DFT results

We ran PBEsol+DMFT at 600 K with a fixed double counting on FeSi-type manganese monosilicide (double counting: fixed, kelvin: 600) and found that its DMFT magnetic-ion character of the band-edge states (lesser of the two edge values, 0 if there is no gap or a broad band defines it) is 0.0 %.
When EuB4O6F2 (space group P-3) is calculated with DFT-r2SCAN, the ΔH_f is -2.84 eV/atom.
We ran DFT-r2SCAN on MnCs2Se4 (space group I-42d) and found that its largest atom-resolved magnetic moment is 4.19 Bohr magnetons, its saturation magnetisation μ_0M_s is 0.00 T and its lowest energy among non-FM spin configurations, referenced to FM is -34 meV per magnetic atom.
When Ta2ZrC3(10-10) surface (space group P-3m1) (film thickness 11.0 Å) is calculated with vdW-DF-cx (remark: doubtful: it includes the strain energy of another functional's geometry), the surface formation energy is 4.22 J/m2.
When zinc oxide (ZnO) (under biaxial strain of -0.75% in the (0001) plane) is calculated with HSE06@PBE, the calculated VBM–CBM gap is 2.58 eV. Experiment gives unstrained ZnO (P63mc) a band gap of 3.2 eV (300 K).
When an ultrathin sheet of Sn2TiS4Se2 is calculated with DFT-r2SCAN (remark: doubtful), the average electron effective mass is 1.40 m_e.
We ran DFT-r2SCAN on rhombohedral barium titanate (+1.5% [0001] uniaxial strain) (remark: doubtful) and found that its reciprocal of the direction-averaged inverse hole effective mass is 1.235 m_e.
We ran DFT-PBEsol on Na2Te (space group Fm-3m) (-1.6% uniaxial strain along [110]) and found that its density is 3.060 g/cm³, its average nearest-neighbor distance ⟨d_NN⟩ is 3.115 Å, its minimum first-shell distance around Te is 3.115 Å, its maximum distance from Te to its first-shell neighbors is 3.140 Å and its average strain perpendicular to the loading direction is 0.420 %. Experiment gives unstrained Na2Te (fluorite, Fm-3m) a density of 2.93 g/cm³ (X-ray).
We ran r²SCAN+rVV10 on AuAgCs2Br6 (space group Fm-3m) and found that its atomic volume is 30.9 Å³ per atom.
We ran DFT-PBE on Ru2VTa (space group P4/mmm) and found that its ΔH_f is -0.28 eV/atom.
When NaPdPb (space group P21/m) is calculated with DFT-PBEsol, the calculated VBM–CBM gap is 0.00 eV.
When Zn2Co4VNb (space group P4/mmm) (double counting: fixed, kelvin: 600) is calculated with PBEsol+DMFT at 600 K with a fixed double counting, the DMFT magnetic-ion character of the band-edge states (lesser of the two edge values, 0 if there is no gap or a broad band defines it) is 0.0 %.
We ran DFT-r2SCAN on BiRhS (space group Pca21) and found that its ΔH_f is -0.47 eV/atom.
We ran PBEsol+DMFT at 600 K with U = 12 eV and a fixed double counting on CuCaO2 (space group P4/mmm) (u: 12.0, double counting: fixed, kelvin: 600) and found that its DMFT magnetic-ion character of the band-edge states (lesser of the two edge values, 0 if there is no gap or a broad band defines it) is 0.0 %.
We ran WC on GaLiGe (space group P6_3mc) (remark: doubtful) and found that its density of states N(E) averaged over approximately E_F ± 0.2 eV is 0.076 states/eV per atom.
When Al2NiLi (space group Fm-3m) (under an applied pressure of 4 GPa) is calculated with MS2, the calculated VBM–CBM gap is 0.00 eV.
We ran DFT-r2SCAN on CuGa2 (space group P-3m1) and found that its density of states N(E) averaged over approximately E_F ± 0.2 eV is 0.248 states/eV per atom and its average v_F is 11.39 10⁵ m/s.
We ran r²SCAN+rVV10 on LiNaTeO3 (space group R3) and found that its atomic volume is 18.1 Å³ per atom.
We ran r²SCAN+rVV10 on aluminum oxychloride (AlOCl) (space group Pmmn) and found that its ΔH_f is -2.69 eV/atom. Measurements on it find a formation enthalpy of -794.8 kJ/mol (powder, 298 K, solution calorimetry).
When antiperovskite SnSm3N is calculated with DFT-PBEsol, the energy to promote an f electron to empty band states (Hubbard-I limit) is 5.4 eV.
We ran DFT-r2SCAN on K2NaAlF6 (space group Fm-3m) and found that its density is 3.04 g/cm³, its decomposition energy ΔE_d (compound minus competing phases) is -47 meV atom⁻¹ and its cohesive energy E_c is 4.64 eV/atom. When it is measured, the density is 2.99 g/cm³ (elpasolite, measured specific gravity).
When AlB2-type tantalum diboride is calculated with DFT-PBEsol, the bulk elastic modulus is 320 GPa. Experimentally, TaB2 (P6/mmm) has a bulk modulus of 336.3 GPa (AlB2-type hexagonal, powder, equation of state from high-pressure X-ray diffraction).
We ran DFT-r2SCAN on fluorite ceria (under biaxial strain of +1% in the (001) plane) and found that its density is 7.020 g/cm³, its average nearest-neighbor distance ⟨d_NN⟩ is 2.365 Å, its minimum first-shell distance around O is 2.365 Å, its maximum distance from O to its first-shell neighbors is 2.365 Å and its strain perpendicular to the (001) plane is -0.572 %. Measurements on unstrained CeO2 (Fm-3m) find a density of 7.2 g/cm³ (theoretical density).
We ran DFT-r2SCAN on Cd3MgSr (space group I-4m2) and found that its net spin moment is 0.00 μB per atom.